Q: What does PET-OMAD-S+D3(BJ) (machine-learned potential) give for In4AlP4As (R3m) (-2% biaxial strain in the (11-20) plane)?
A: The strain energy per atom is 7.653 meV per atom and the average in-plane stress (tensile positive) is -2.562 GPa.

Task: estimate the r2SCAN result for TaVB (Pnma).
Answer: calculated Eg^SOC 0.00 eV

Task: estimate the r²SCAN with HSE06 band edges result for the Pd₅B₂/ZnO(10-10) metal-semiconductor junction (remark: this method failed its lab check).
Answer: electron injection barrier 0.00 eV and hole injection barrier 2.50 eV

Task: estimate the HSE06 result for Nb₂VAl₃ (C2/m).
Answer: bulk modulus B0 156 GPa

Q: What does r2SCAN give for magnesium chromate (C2/m)?
A: The valence-band separation Ev1 − Ev2 is 0.01 eV.

Task: estimate the PBEsol result for Mg₃Cu₂ (P-3m1).
Answer: electron-phonon resistivity at 300 K 6.9 μΩ cm

As measured, Ba6BiB3S12 (P21/c) has a volume of 25.68 Å³/atom (293 K, diffraction).
Task: estimate the PBEsol result for Ba6BiB3S12 (P21/c).
Answer: atomic volume 24.6 Å3/atom

Q: What does r²SCAN+rVV10 give for RbTaSiS₅ (P-1)?
A: The elastic tensor component C45 is 0.0 GPa, the elastic tensor component C46 is -0.1 GPa and the elastic tensor component C56 is -3.2 GPa.

Task: estimate the HSE06 result for C in an interstitial position in scandium-oxygen glass (40 at.% Sc and 60 at.% O) (remark: this method failed its lab check; a learned potential made the glass).
Answer: SD of the (+4/+3) level above EV over sites 0.26 eV, SD of the (+3/+2) level above EV over sites 0.46 eV, SD of the (+2/+1) level above EV over sites 0.19 eV, SD of the (0/-1) level above EV over sites 0.38 eV, SD of the (-1/-2) level above EV over sites 0.42 eV and SD of the (-2/-3) level above EV over sites 0.24 eV

Q: What does r²SCAN + spin-orbit coupling give for RbAgGa₂Br₈ (P-3)?
A: The valence-band spin splitting is 0.00 meV, the valence-band linear Rashba/Dresselhaus spin-splitting coefficient is 0.00 eV Å, the spin splitting ΔCB is 0.00 meV and the conduction-band spin-splitting coefficient α is 0.00 eV Å.

Task: estimate the r²SCAN, against HSE06's band edges result for a Sn dopant on a Ta site in Li₄Ta₃NbO₁₂ (R3).
Answer: donor ionisation energy (EC − ED) 4.39 eV, acceptor level above the VBM 1.15 eV and deepest defect level measured from the nearest band edge 1.15 eV

Q: What does r²SCAN+rVV10 give for Fr₂CaAt₄ (I4/mmm)?
A: The n(At 6p) per atom summed over filled states is 5.7 and the VBM-referenced center of mass of the occupied At 6p partial DOS is -0.94 eV.

Task: estimate the r2SCAN result for the (110) surface plane of Mn₂VGa (Fm-3m) (Mn₂VGa termination above Mn₂VGa).
Answer: surface energy per unit area 1.70 J/m²

Task: estimate the r2SCAN result for Ca₄(CN₂)N₂ (Pnma) (temp. 300 K).
Answer: constant-volume heat capacity 2.07 MJ/(m³ K)

Q: What does r2SCAN give for LaY₂Sn (P4/mmm)?
A: The interband contribution to ε2 at 3 eV is 9.4 and the interband contribution to ε2 at 5 eV is 8.6.

Q: What does r2SCAN give for Y₆PSe₂S₃ (C2/m)?
A: The 450 nm reflectance is 8 %, the 550 nm reflectance is 47 %, the 633 nm reflectance is 69 % and the 650 nm reflectance is 72 %.

Task: estimate the r2SCAN result for w-boron arsenide (temp. 300 K).
Answer: grain-interior phonon thermal conductivity parallel to a at 100 nm grain size 100 W m⁻¹ K⁻¹, κL along b in a single 100 nm grain 100 W m⁻¹ K⁻¹ and single-grain lattice thermal conductivity κl (c axis, 100 nm grain) 94 W m⁻¹ K⁻¹

Q: What does r2SCAN give for La4Sn5Si2 (P2/m) (remark: metallic, and in good metals electrons carry most of the heat)?
A: The K/G is 1.82, the vl is 4.07 km s⁻¹, the transverse sound velocity is 2.29 km s⁻¹, the average speed of sound is 2.55 km s⁻¹, the Debye temperature θD is 250 K and the glass limit of κ_lat is 0.52 W m⁻¹ K⁻¹.

Task: estimate the r²SCAN+rVV10 result for SbOF (P21/c).
Answer: Sb-site Vzz -37.7 ×10²¹ V/m², EFG asymmetry (Sb) 0.12, Sb quadrupolar coupling constant CQ (absolute value) 495 MHz, highest-frequency Sb NQR line 148 MHz, O-site Vzz -9.66 ×10²¹ V/m² and EFG asymmetry (O) 0.63

Q: What does r2SCAN give for Cu₅AlSi₂ (Pbam)?
A: The hyperbolic bandwidth is 0.00 eV and the mean interband ε″ (800–2500 nm) is 46.

Task: estimate the r²SCAN+rVV10 result for Ba₂GaGeAs (Pmmn).
Answer: Fermi-level DOS projected onto As 4p orbitals (per eV per As atom) 0.10

Q: What does r²SCAN+rVV10 with HSE06 band edges give for Sr₂Ge(001) [Pnma] on a WO₃(001) [P4/nmm] substrate?
A: The Ev(Sr₂Ge) - Ev(WO₃) is 2.07 eV and the Ec(Sr₂Ge) - Ec(WO₃) is 1.19 eV.

Task: estimate the HSE06+D3 result for C₂H₁₂F₆N₆Ti (C2/m) (+1.2% (001) biaxial strain).
Answer: calculated energy band gap 4.58 eV

Q: What does r2SCAN give for the 193Ir Mössbauer spectrum of Ca2Ir3Ge5 (Ibam)?
A: The mean IS (vs. metallic Ir) is -0.05 mm/s.

Task: estimate the r2SCAN result for Ba2MgZn3Si4 (P-4m2).
Answer: atomic volume 21.4 Å3/atom

Task: estimate the r²SCAN + spin-orbit coupling result for mobile holes (h⁺) in MgAl₄O₇ (C2/c).
Answer: (PF/τ)_max (300 K) 6.3 ×10¹⁰ W/(m K² s), (PF/τ)_max (600 K) 9.3 ×10¹⁰ W/(m K² s) and (PF/τ)_max (900 K) 11 ×10¹⁰ W/(m K² s)

Q: What does r2SCAN give for Fe2As3 (R-3c)?
A: The antiferromagnetic transition temperature is 588 K, the mean-field ordering temperature is 813 K, the Curie-Weiss temperature θCW is 207 K, the energy span of the magnon dispersion is 505 meV and the maximum spin-wave velocity is 58 km s⁻¹.

Q: What does MACE-MPA-0 (machine-learned potential) give for NaCs₄NBr₂ (R-3m)?
A: The min. optical phonon freq. at Γ (imag. as negative) is -28.53 cm⁻¹.

Q: What does r2SCAN give for GaNbS₂ (P-6m2)?
A: The interband contribution to ε2 at 3 eV is 9.5 and the interband contribution to ε2 at 5 eV is 15.

Q: What does r²SCAN+U give for NiV₂Te₂O₁₀ (P-1) (temp. 300 K)?
A: The ω at 50% κph accumulation is 62 cm⁻¹ and the ω at 90% κph accumulation is 243 cm⁻¹.

Task: estimate the r2SCAN result for Ni₂IrSi (P4/mmm).
Answer: minimum iridium–silicon bond distance d_min 2.50 angstrom and distance between nearest nickel atoms 2.50 angstrom

Task: estimate the r2SCAN result for Ca₂Zn₃Ga (Fmmm).
Answer: ωp 4.56 eV, vF,rms 5.88 ×10⁵ m/s, ρ0λ product 15.4 ×10⁻¹⁶ Ω m², minimum plasma frequency 4.41 eV, largest principal value of ωp 4.71 eV and product of bulk resistivity and mean free path (ρ0λ) along the optimal axis 14.6 ×10⁻¹⁶ Ω m²